formula  symmetry  case  method  remark  result  experiment
In3GaN4  P-4m2  -  PBEsol  -  C44 88.90 GPa; Poisson's ratio (Hill) 0.315; H_V (empirical estimate) 9.257 GPa; polycrystalline longitudinal sound velocity 5.788 km/s; transverse acoustic velocity v_T in polycrystalline form 3.006 km/s; θ_D^el 411.8 K  -
cubic Li  Im-3m, no. 229  at 3 GPa  PBE  -  C44 12.54 GPa; Poisson's ratio (Hill) 0.409  Li (bcc, Im-3m) at ambient pressure: C44 = 10.8 GPa (single crystal, 78 K, adiabatic), Poisson's ratio = 0.359
hexagonal CuLi2P  P63/mmc, no. 194  -  PET-OMAD-S (machine-learned potential)  -  C44 30.52 GPa; Poisson's ratio (Hill) 0.200; polycrystalline longitudinal sound velocity 6.021 km/s; transverse acoustic velocity v_T in polycrystalline form 3.689 km/s; θ_D^el 514.0 K  -
tetragonal ordered Sc0.5Al0.5N  P-4m2, no. 115  -  PET-OMAD-S (machine-learned potential)  -  C44 69.90 GPa; Poisson's ratio (Hill) 0.336; polycrystalline longitudinal sound velocity 8.577 km/s; transverse acoustic velocity v_T in polycrystalline form 4.265 km/s; θ_D^el 617.8 K  -
tetragonal Ba2NbO6Ti  P4/mmm, no. 123  -  MACE-MPA-0 (machine-learned potential)  -  C44 84.78 GPa; highest zone-center phonon frequency of the computed cell 531.0 1/cm; Poisson's ratio (Hill) 0.267; polycrystalline longitudinal sound velocity 6.620 km/s; transverse acoustic velocity v_T in polycrystalline form 3.731 km/s; θ_D^el 515.5 K  -
MgZnO2  R3m  -  PET-OMAD-S (machine-learned potential)  -  C44 36.56 GPa; Poisson's ratio (Hill) 0.350; polycrystalline longitudinal sound velocity 6.625 km/s; transverse acoustic velocity v_T in polycrystalline form 3.185 km/s; θ_D^el 467.3 K  -
alpha-Mg  -  -  PET-OMat-S (machine-learned potential)  -  C44 18.83 GPa; Poisson's ratio (Hill) 0.241; polycrystalline longitudinal sound velocity 5.691 km/s; transverse acoustic velocity v_T in polycrystalline form 3.325 km/s; θ_D^el 387.9 K  C44 = 16.4 GPa (hcp, single crystal), Poisson's ratio = 0.291, longitudinal speed of sound = 5.74 km/s (ultrasonic), transverse speed of sound = 3050 m/s (298 K, annealed), Debye temperature = 400 K (compiled low-temperature limit)
rhombohedral C2SiZr  R3m, no. 160  -  PET-OMat-S (machine-learned potential)  doubtful: the cell is unstable against strain in DFT  C44 22.48 GPa; Poisson's ratio (Hill) 0.342; polycrystalline longitudinal sound velocity 7.156 km/s; transverse acoustic velocity v_T in polycrystalline form 3.509 km/s; θ_D^el 492.1 K  -
fluorite-type AuGa2  -  on the lattice of PtGa2  r2SCAN  -  C44 26.21 GPa; isotropically averaged Drude plasma energy 8.143 eV; (ρλ)_avg over directions 9.934 10⁻¹⁶ Ω m²; Poisson's ratio (Hill) 0.435; polycrystalline longitudinal sound velocity 3.847 km/s; transverse acoustic velocity v_T in polycrystalline form 1.303 km/s  -
LaAg3B2  P6/mmm  -  PET-MAD-S 1.6 (machine-learned potential)  -  C44 59.71 GPa; Poisson's ratio (Hill) 0.335; polycrystalline longitudinal sound velocity 4.440 km/s; transverse acoustic velocity v_T in polycrystalline form 2.213 km/s; θ_D^el 294.2 K  -
body-centered tetragonal In  -  -  RPBE  -  C44 6.13 GPa; isotropically averaged Drude plasma energy 9.840 eV; bare in-plane plasma frequency ω_p,ab 9.892 eV; Drude ħω_p (c-axis component) 9.735 eV; (ρλ)_avg over directions 7.634 10⁻¹⁶ Ω m²; ρ_0λ within the basal plane 7.522 10⁻¹⁶ Ω m²  C44 = 6.52 GPa (tetragonal, single crystal), plasma energy = 10.9 eV (unrestricted Drude plus two-Lorentz fit)
tetragonal Al2BiLaO6  P4/mmm, no. 123  -  SevenNet-l3i5+D3(BJ) (machine-learned potential)  -  C44 143.2 GPa; Poisson's ratio (Hill) 0.272; polycrystalline longitudinal sound velocity 6.901 km/s; transverse acoustic velocity v_T in polycrystalline form 3.865 km/s; θ_D^el 579.5 K  -
Pt3In  Pm-3m  on the lattice of Ag3In  PBE  -  C44 32.52 GPa; Poisson's ratio (Hill) 0.345; polycrystalline longitudinal sound velocity 2.837 km/s; transverse acoustic velocity v_T in polycrystalline form 1.379 km/s; θ_D^el 173.0 K  unstrained Pt3In (Cu3Au type, Pm-3m): Debye temperature = 272 K (calorimetric, extrapolated to 0 K)
cubic HfZn3  Fm-3m, no. 225  -  PET-OMat-S (machine-learned potential)  -  C44 32.60 GPa; Poisson's ratio (Hill) 0.400; polycrystalline longitudinal sound velocity 3.581 km/s; transverse acoustic velocity v_T in polycrystalline form 1.463 km/s; θ_D^el 194.4 K  -
rhombohedral ordered AlP0.5As0.5  R-3m, no. 166  -  PET-OMat-S (machine-learned potential)  -  C44 55.58 GPa; Poisson's ratio (Hill) 0.285; polycrystalline longitudinal sound velocity 6.498 km/s; transverse acoustic velocity v_T in polycrystalline form 3.563 km/s; θ_D^el 455.9 K  -
tetragonal AsTa  I41md, no. 109  -  PET-OMAD-S (machine-learned potential)  -  C44 89.70 GPa; Poisson's ratio (Hill) 0.283; polycrystalline longitudinal sound velocity 4.914 km/s; transverse acoustic velocity v_T in polycrystalline form 2.705 km/s; θ_D^el 348.5 K  -